Calculated properties

* ZrVW (Imma, orthorhombic): DFT-r2SCAN intensity reflection coefficient at 450 nm 60 %, intensity reflection coefficient at 550 nm 64 %, intensity reflection coefficient at 633 nm 61 %, intensity reflection coefficient at 650 nm 61 %
* C13H9BF2N2S (Cc, monoclinic): r2SCAN+rVV10 E above hull 220 meV/atom, atomization energy per atom 5.35 eV atom⁻¹, crystallographic density Dx 1.59 g/cm3
* NaSrP (F-43m, cubic): optB88-vdW electron band mass 0.21 m_e
* Au3In5Sb (010) surface (Imm2, orthorhombic), 7.0 Å film: BEEF-vdW work function φ 4.14 eV
* MnOF (C2/m, monoclinic): r2SCAN+U phonon cutoff frequency 811 cm⁻¹, highest LO phonon frequency at Γ 797 cm⁻¹, average phonon frequency 344 cm⁻¹, equivalent Debye temperature for the first phonon frequency moment 659 K, width of the largest phonon bandgap 10 cm⁻¹, zero-point energy 63.9 meV/atom
* Ga3AlSb4 (P-43m), Al vacancy: r2SCAN+rVV10 with HSE06 band edges (remark: further charges may be stable) PL band width W(300 K) for electron capture by the -2 state 0.22 eV
* rock-salt HfC (Fm-3m, cubic): DFT-PBE unit-cell parameter a 4.651 Å [experiment: a = 4.64 Å]
* HfPdAl2 (P4/mmm, tetragonal): SevenNet-0 (machine-learned potential) lowest optical-branch frequency at the BZ center (negative for an imaginary mode) 78.98 cm⁻¹
* SrCu4TiO(PO4)4 (P4212): DFT-r2SCAN formation energy -2.19 eV atom⁻¹
* RbNaTiO3 (C2/c): DFT-r2SCAN modulus of rigidity 21.9 GPa, tensile modulus 59.3 GPa, ν 0.36, crystallographic density Dx 3.80 g/cm3, bulk modulus under hydrostatic loading 64.5 GPa, A^U 15
* CsRhTeO6 (P312): r2SCAN shifted to the HSE06 gap calculated absorption onset relative to the band gap 0.10 eV, threshold energy for direct absorption of 10 per micrometer 1.94 eV, optical absorption coefficient for vertical transitions at a wavelength of 589 nm 10 per μm, ideal solar cell efficiency for a 0.5 μm thick absorber with direct absorption only 23.5 %
* Ag2SnGeS4 (Pmn21, orthorhombic), Vac(Ge) defect, in the growth that favours it most: r2SCAN with HSE06 band edges formation energy E_f of the defect with charge -4 for a Fermi level at the top of the valence band 7.46 eV
* stillwellite-type LaGeBO5 (P31, trigonal): DFT-r2SCAN vibrational free energy F_vib at T = 50 K 86 meV/atom, vibrational free energy F_vib at T = 100 K 85 meV/atom, vibrational free energy F_vib at T = 200 K 76 meV/atom, vibrational free energy F_vib at T = 298 K 62 meV/atom, vibrational free energy F_vib at T = 600 K -15 meV/atom, vibrational free energy F_vib at T = 1000 K -169 meV/atom
* Sc7Pd2Se2 (Imm2, orthorhombic): DFT-r2SCAN g(EF) 0.83 per eV per atom
* Rh6ZnAs4 (P-6m2): DFT-r2SCAN absorptive part ε2 of the interband dielectric function averaged from 800 to 2500 nm 32
* P4/mmm CoPt(001) on P-3m1 SnS2(0001): r2SCAN+rVV10 shortest nearest-neighbor distance across the interface 2.15 Å, interface dipole barrier -1.15 eV
* LiSrPO4 (P61, hexagonal), at 600 K: DFT-r2SCAN phonon frequency at 50% of cumulative κ_lat (grain size 100 nm) 54 cm⁻¹, phonon frequency at 90% of cumulative κ_lat (grain size 100 nm) 216 cm⁻¹
* SrPtSi3 (I4mm, tetragonal), at 5 GPa: DFT-r2SCAN unit-cell parameter a 4.255 Å, c 9.791 Å, crystallographic density Dx 6.875 g/cm3, average distance from each atom to its closest neighbor 2.560 Å, mean first-shell distance ⟨R⟩ for the Si site 2.480 Å [experiment: SrPtSi3 (I4mm) at ambient pressure: a = 4.313 Å (X-ray powder diffraction)]
* Mg4IrPdGe2 (P-6m2, hexagonal): DFT (LDA) density of states within about 0.2 eV of the Fermi energy 0.171 states/eV per atom
* Sr2RhIrAl4 (Amm2, orthorhombic): DFT-r2SCAN maximum ρλ over the transport axes 50.5 ×10⁻¹⁶ Ω m²
* Mg2Cd2HgSeTe4 (Cm, monoclinic): PET-MAD-S 1.6+D3(BJ) (machine-learned potential) lowest optical-branch frequency at the BZ center (negative for an imaginary mode) 17.46 cm⁻¹
* ZnAs2 (Pna21, orthorhombic): PET-MAD-S 1.6 (machine-learned potential) lowest optical-branch frequency at the BZ center (negative for an imaginary mode) 58.19 cm⁻¹
* ε1-Cu3Ge (Pmmn), (010) surface, ending in 2 Cu over CuGe and, on the other side, ending in CuGe over 2 Cu: DFT-r2SCAN γ_avg 1.29 J/m2, mean tensile surface stress τ (in-plane average) 0.9 N/m
* Ho2SiI2 (R-3m, rhombohedral): r2SCAN+D4 K0 25 GPa